Within r2SCAN+rVV10, zirconium nitride iodide in R3̄m is found to have a volume of 21 Å³/atom.
NaCo4S5 in R-3m was studied in DFT-r2SCAN, where its density equals 4.32 g/cm³, its energy above competing phases equals 102 meV/atom, its cohesive energy equals 4.01 eV/atom and its states at Fermi level equals 0.33 per eV per atom.
Within G0W0 with spin-orbit coupling, sodium aluminum sulfate in C2/m is found to have a calculated band gap of 9.7 eV.
Cu2O, doped with 10^20.5 cm⁻³ Mg, grown at 1100 °C with anion share 0.65 was studied in our DFT code (r2SCAN), where its log10 of the holes per cm³ equals 20.40 and its acceptor level equals 0.145 eV.
FeBrF₂ in P4/nmm was studied in r2SCAN with spin-orbit coupling in second variation, where its orbital moment of the most magnetic atom in r2SCAN equals 0.045 μB.
Within DFT-r2SCAN, NaLuO₂ in R3̄m is found to have a density of 7.31 g/cm³, an energy above competing phases of -141 meV/atom and a cohesive energy of 5.83 eV/atom.
(CNCl)₄(CCl₄) in P4̄ was studied in DD-r2SCANH, where its calculated band gap equals 8.9 eV.
When Cd (P63/mmc) is measured, the volume is 21.59 Å³/atom (diffraction). Within r2SCAN+rVV10, cadmium in P3̄m1 is found to have a volume of 22 Å³/atom.
When CsNbF6 (R-3) is measured, a = 7.866, c = 8.162 Å (diffraction). CsNbF6 in R-3 was studied in DFT-PBEsol, where its density equals 3.860 g/cm³, its mean distance to the nearest neighbour equals 2.055 Å, its lattice constant a equals 7.916 Å, its lattice constant c equals 8.082 Å and its mean distance from the Nb site to its 6 nearest neighbours equals 1.906 Å.
Within DFT-r2SCAN, lutetium monosilicide in Cmcm is found to have a formation energy of -0.8 eV/atom.
AlB2-type scandium diboride was studied in DFT-r2SCAN, where its density of states within about 0.2 eV of the Fermi level equals 0.281 states/eV per atom, its mean Fermi velocity equals 6.309 10⁵ m/s, its Drude plasma energy (mean over directions) equals 5.589 eV, its Drude plasma energy (in the basal plane) equals 5.712 eV, its Drude plasma energy (along c) equals 5.337 eV and its resistivity times mean free path, ρλ (mean over directions) equals 10.53 10⁻¹⁶ Ω m².
Within DFT-PBEsol, Cu3Au-type Pt₃In is found to have a formation energy of -0.4 eV/atom.
ZrCo₂Si₂ in Fmmm was studied in DFT-PBEsol, where its calculated band gap equals 0.0 eV.
KCo₂Te₂ in I4/mmm was studied in DFT-PBE, where its density equals 5.68 g/cm³, its energy above competing phases equals 129 meV/atom, its cohesive energy equals 3.42 eV/atom and its states at Fermi level equals 0.75 per eV per atom.
Within r2SCAN+rVV10, FeSeI in P2₁/c is found to have a formation energy of -0.3 eV/atom.
As measured, CuInO2 (R-3m) has a volume of 13.60 Å³/atom (diffraction). Within SCAN, 2H delafossite copper indium oxide is found to have a volume of 14 Å³/atom.
Measurements on Mn2O3 (Mn2O3 type, Ia-3) find a formation enthalpy of -232.1 kcal/mol, or -2.013 eV/atom (298 K). Within r2SCAN+U+rVV10, manganese(III) oxide in Fdd2 is found to have a formation energy of -2.0 eV/atom.
PdHgCd₂ in I4/mmm was studied in DFT-PBE, where its volume equals 20 Å³/atom.
rock-salt hafnium nitride in Fm3̄m (uniaxially strained by +3% along [001], zero transverse strain) was studied in DFT-r2SCAN, where its lowest optical phonon at the zone centre (negative if imaginary) equals 409.9 cm⁻¹.
When Ba2TiO4 (P21/c) is measured, the formation enthalpy is -2243 kJ/mol. barium orthotitanate in Fmm2 was studied in DFT-r2SCAN, where its formation energy equals -3.3 eV/atom.
wurtzite boron phosphide (external pressure of 3 GPa) was studied in GFN1-xTB (tight binding), where its lowest optical phonon at the zone centre (negative if imaginary) equals 190.1 cm⁻¹.
Within DFT-PBEsol, Ca₂Mg₂Zn in I4/mmm (wavelength: 250, thickness: 10) is found to have a least plasma energy over polarisations of 5.02 eV, a ratio of the second-greatest to the greatest of the three principal plasma energies of 1, a reflectance at 250 nm of 56 %, a plasmonic quality −ε1/ε2 at 250 nm of 1.22, a lightness L* of 91 and a redness a* of 0.00.
Within VASP (PBEsol), WS₂:Ti ([Ti] = 10^15.8 cm⁻³, growth temperature 1100 °C, anion share 0.7) is found to have a supersaturation of -1.27 eV.
Within DFT-r2SCAN, NiCoTe₂ in P3̄m1 is found to have a magnetic moment of 0.0 μB/atom.
Within DFT-r2SCAN, ordered Na₀.₅Li₀.₅I in Pmn2₁ (remark: without LO-TO splitting) is found to have a highest zone-center phonon of 277 cm-1.
Sc₃Cu₃Sb₄ in I4̄3d was studied in DFT-r2SCAN, where its formation energy equals -0.6 eV/atom.
Measurements on ScFe2 (Fd-3m) find a volume of 14.53 Å³/atom (diffraction). Within DFT-r2SCAN, MgCu2-type ScFe₂ is found to have a volume of 15 Å³/atom.
Within DFT-PBE, NaCl-type scandium arsenide (external pressure of 10 GPa) (remark: without LO-TO splitting) is found to have a highest zone-center phonon of 281 cm-1.
Ti11W3Al2 in Pm-3m was studied in a learned potential, which relaxed it where DFT didn't, where its volume, as a learned potential alone relaxes it equals 16.49 Å³ per atom, its formation energy, as a learned potential alone relaxes it equals -0.025 eV per atom and its energy above rivals, as a learned potential alone relaxes it equals 125 meV per atom.
Within PET-MAD-S 1.6 (machine-learned potential), TaW₃ in Cmmm is found to have a lowest optical phonon at the zone centre (negative if imaginary) of 87.28 cm⁻¹.
In experiments on AlN (P63mc), the surface electron affinity is 1.9 eV. The (11-20) surface of wurtzite AlN in P63mc (7.8 Å film) was studied in DFT-PBE, where its surface electron affinity equals 3.0 eV.
Within DFT-PBEsol, MoZrTiN₃ in I4mm is found to have a volume of 10 Å³/atom.